Within r2SCAN, V8CrAl2 (space group C2/m) is found to have a nearest neighbours (V–V) of 2.30 Å, a nearest neighbours (V–Cr) of 2.36 Å and a nearest neighbours (V–Al) of 2.68 Å.

Within HSE06, In3Al2AsSb4 (space group C2) is found to have a calculated widest gap near the Fermi level of 0.972 eV and a calculated gap between filled and empty levels of 0.972 eV.

Nd₂CuScS₅ (space group Cmc2₁, orthorhombic) was studied in HSE06 (remark: 4f levels left out), where its calculated least direct gap equals 1.07 eV.

Cu3Si2Bi3 (space group Pm) was studied in r²SCAN+rVV10, where its density equals 8.47 g/cm³, its cohesive energy equals 3.65 eV/atom and its states at Fermi level equals 0.275 per eV per atom.

MnRh₄Ir (space group Cmmm, orthorhombic) was studied in r2SCAN, where its mean Bader charge (Mn) equals 0.94 e, its mean Bader charge (Rh) equals -0.12 e and its mean Bader charge (Ir) equals -0.47 e.

B1 scandium mononitride was studied in SOGGA, where its volume equals 11 Å³ per atom. Measurements on it find a volume of 11.39 Å³/atom (diffraction).

Within MACE-MPA-0+D3(BJ) (machine-learned potential), a neutral O interstitial in Rb4CuSi2O7 (space group P-1) (28-atom cell, from the pure elements) is found to have a formation energy of 0.6 eV.

RaEuZr2O6 (space group P4/mmm) was studied in r2SCAN, where its calculated least direct gap equals 0.41 eV and its calculated band gap with spin-orbit coupling equals 0.10 eV.

Sr2CaMoO6 (space group Pmmn) was studied in HSE06, where its calculated least direct gap equals 3.51 eV and its calculated band gap with spin-orbit coupling equals 3.40 eV. Experimentally, Sr2CaMoO6 (P21/c) has an optical gap of 2.7 eV (at room temperature, from the onset of optical absorption).

Within r²SCAN+U, Rb2NaTi3F12 (space group P21/m) is found to have a magnetisation of 0.083 T.

Within PET-MAD-S 1.6 (machine-learned potential), ordered Cd₀.₂₅Hg₀.₇₅Te (space group Amm2, orthorhombic) is found to have a volume of 35 Å³ per atom.

LiGaSiSe₄ (space group I4̄, tetragonal) was studied in TASK, where its calculated band gap equals 3.7 eV.

CuAu₃Ga₂ (space group Pmmn, orthorhombic) was studied in r2SCAN, where its states at Fermi level with spin-orbit coupling equals 0.33 per eV per atom.

Y3Cu2Au (space group P-3m1) was studied in r2SCAN, where its wavelength (dip in reflectance) equals 430 nm and its reflectance (dip in reflectance) equals 28 %.

Within r2SCAN, ZrTiSbP (space group P63mc) is found to have a states at the Fermi level per eV per atom of its element (Zr 4d) of 0.42, a states at the Fermi level per eV per atom of its element (Ti 3d) of 0.59, a states at the Fermi level per eV per atom of its element (Sb 5s) of 0.006, a states at the Fermi level per eV per atom of its element (Sb 5p) of 0.046 and a states at the Fermi level per eV per atom of its element (P 3p) of 0.024.

Ca₂Ir₂In (space group Immm, orthorhombic) was studied in r2SCAN, where its calculated band gap equals 0.0 eV.

Within r²SCAN + SOC, hole-type charge carriers in BaTa₂O₃(AsO₄)₂ (space group R3̄m, rhombohedral) is found to have a Seebeck coefficient at 900 K (doping 1e+18 per cm³) of 832 μV/K, a Seebeck coefficient at 900 K (doping 1e+19 per cm³) of 634 μV/K, a Seebeck coefficient at 900 K (doping 1e+20 per cm³) of 436 μV/K and a Seebeck coefficient at 900 K (doping 1e+21 per cm³) of 239 μV/K.

Sc₃AgAl₃Ge₂ (space group P6̄2m, hexagonal) was studied in PBEsol, where its formation energy equals -0.6 eV per atom.

Within r²SCAN+U, PbCd₂Ni₆Te₃O₁₈ (space group P6₃/m, hexagonal) is found to have a hole mass (in the ab plane) of 36 m_e and a hole mass (along c) of 4.6 m_e.

Within r²SCAN+rVV10, Th₃AsTe₃ (space group P2₁/m, monoclinic) is found to have a formation energy of -1.4 eV per atom.

Within HSE06, a Tm dopant on a Zn site in ZnGa₂GeN₄ (space group I4̄2m, tetragonal) (remark: 4f levels left out) is found to have a transition level above valence band (+1/0) of 2.96 eV and a transition level below conduction band (+1/0) of 0.03 eV.

A neutral missing Ni atom (site 3 of 3) in Ca₄Ni₃Bi₈ (space group P4̄m2, tetragonal) (cell size N_atoms = 30) was studied in LDA, where its density of states within about 0.4 eV of the Fermi level equals 0.628 states/eV per atom.

Hole-type charge carriers in LaSi₃N₅ (space group P2₁2₁2₁, orthorhombic) was studied in HSE06 + SOC, where its highest power factor over relaxation time (300 K) equals 8.9 ×10¹⁰ W/(m K² s), its highest power factor over relaxation time (600 K) equals 16 ×10¹⁰ W/(m K² s) and its highest power factor over relaxation time (900 K) equals 17 ×10¹⁰ W/(m K² s).

Within r²SCAN+rVV10, a rhombohedral RbSmO₂(0001)/hexagonal GaS(0001) junction is found to have a work of separation of 0.253 J/m², a shortest distance across of 3.61 Å and an interface dipole of -2.34 eV.